First-principles data

In5AlN3P3 (P3m1) (+1.8% shear strain between [0001] and [1-100]) was studied in PBEsol (remark: without LO-TO splitting), where its top optical phonon equals 676 cm⁻¹.
Experiment gives CdS (F-43m) a highest zone-centre phonon of 246 cm⁻¹ (film, 4.1 nm, 100 K, in situ resonant Raman). Within r2SCANh, zinc-blende cadmium sulfide (remark: without LO-TO splitting) is found to have a top optical phonon of 230 cm⁻¹.
Within HISS, Co1 O2 Se2 Sr2 Zn1 (P3m1, no. 156) (remark: not the ground state; without LO-TO splitting) is found to have a top optical phonon of 648 cm⁻¹.
TiSe (P63/mmc) (+1% uniaxial strain along [0001]) was studied in LDA (remark: without LO-TO splitting), where its top optical phonon equals 271 cm⁻¹.
As measured, SrF2 (fluorite, Fm-3m) has a highest zone-centre phonon of 383 cm⁻¹ (300 K). Within PBEsol, strontium fluoride (Pnnm, no. 58) (remark: without LO-TO splitting) is found to have a top optical phonon of 394 cm⁻¹.
Within PBEsol, Cr1 Ir1 Ta2 (P4/mmm, no. 123) (-2.4% biaxial strain in the (001) plane) (remark: without LO-TO splitting) is found to have a top optical phonon of 277 cm⁻¹.
Hg2 Se2 Te1 Zn1 (I-4m2, no. 119) was studied in r²SCAN (remark: without LO-TO splitting), where its top optical phonon equals 184 cm⁻¹.
TiCoGe (P-62m) was studied in r²SCAN (remark: has imaginary modes; without LO-TO splitting), where its top optical phonon equals 310 cm⁻¹.
Mo1 N3 Sc1 (Ama2, no. 40) was studied in PET-MAD-S 1.6 (machine-learned potential) (remark: without LO-TO splitting), where its top optical phonon equals 917 cm⁻¹.
Within r2SCAN+rVV10, Ag2 Mg1 Se4 Si1 (I-42m, no. 121) (remark: without LO-TO splitting) is found to have a top optical phonon of 415 cm⁻¹.
Within PBEsol, Be1 Hg4 S3 Te2 (R3m, no. 160) (remark: without LO-TO splitting) is found to have a top optical phonon of 476 cm⁻¹.
Be1 S3 Te3 Zn5 (P3m1, no. 156) was studied in r²SCAN (remark: without LO-TO splitting), where its top optical phonon equals 567 cm⁻¹.
Within r²SCAN, Ni3 Se8 Ta2 (Pbam, no. 55) (remark: without LO-TO splitting) is found to have a top optical phonon of 307 cm⁻¹.
C6 Co1 N6 Pr1 (P6_3/mmc, no. 194) was studied in r²SCAN (remark: without LO-TO splitting), where its top optical phonon equals 2257 cm⁻¹.
Within rVV10, S1 Te1 Ti1 (P-3m1, no. 164) (remark: without LO-TO splitting) is found to have a top optical phonon of 331 cm⁻¹.
Within PBEsol, Rh2ZnGe (P4/mmm) (remark: without LO-TO splitting) is found to have a top optical phonon of 235 cm⁻¹.
Ba1 Cu1 Nd2 O5 (P4/mbm, no. 127) was studied in r²SCAN (remark: without LO-TO splitting), where its top optical phonon equals 650 cm⁻¹.
Lu1 Sb1 Se1 (I4/mmm, no. 139) was studied in PBEsol (remark: without LO-TO splitting), where its top optical phonon equals 169 cm⁻¹.
Within HSE06, Al1 Ge1 Ta4 (I422, no. 97) (remark: without LO-TO splitting) is found to have a top optical phonon of 429 cm⁻¹.
Cd2 Mg1 O5 Zn2 (P1, no. 1) was studied in PBEsol (remark: doubtful: it relaxed to a cell whose proportions differ from the given one's by over 8%; without LO-TO splitting), where its top optical phonon equals 562 cm⁻¹.
α′H-Ca2SiO4 (Pnma) was studied in r²SCAN (remark: has imaginary modes; without LO-TO splitting), where its top optical phonon equals 980 cm⁻¹.
Within PBEsol, Mg2AlBiO6 (R3) (remark: without LO-TO splitting) is found to have a top optical phonon of 616 cm⁻¹.
As1 Cs1 Na2 (R3m, no. 160) was studied in AM05 (remark: without LO-TO splitting), where its top optical phonon equals 212 cm⁻¹.
Within PET-OMat-S (machine-learned potential), C1 Cr2 Si2 Y2 (C2/m, no. 12) (remark: without LO-TO splitting) is found to have a top optical phonon of 637 cm⁻¹.
Au2 Sb1 Sn1 (R-3m, no. 166) (-0.75% biaxial strain in the (11-20) plane) was studied in PET-OMat-S (machine-learned potential) (remark: without LO-TO splitting), where its top optical phonon equals 126 cm⁻¹.
Within r²SCAN, calcium metagermanate perovskite (Pnma, no. 62) (remark: without LO-TO splitting) is found to have a top optical phonon of 793 cm⁻¹.
Within PBEsol, C1 Cr2 La1 Si2 (P4/mmm, no. 123) (remark: without LO-TO splitting) is found to have a top optical phonon of 550 cm⁻¹.
VWFe (P4/nmm) was studied in MACE-MPA-0 (machine-learned potential) (remark: without LO-TO splitting), where its top optical phonon equals 256 cm⁻¹.
Within r²SCAN, Cd1 Pd7 (Fm-3m, no. 225) (remark: without LO-TO splitting) is found to have a top optical phonon of 218 cm⁻¹.
spinel Co3Se4 (Fd-3m) was studied in r²SCAN (remark: without LO-TO splitting), where its top optical phonon equals 293 cm⁻¹.
Ca1 Ge1 Ni1 (P4/nmm, no. 129) was studied in r²SCAN (remark: without LO-TO splitting), where its top optical phonon equals 227 cm⁻¹.
Within HISS, Cu1 Ir2 Sc3 (P4/mmm, no. 123) (remark: without LO-TO splitting) is found to have a top optical phonon of 352 cm⁻¹.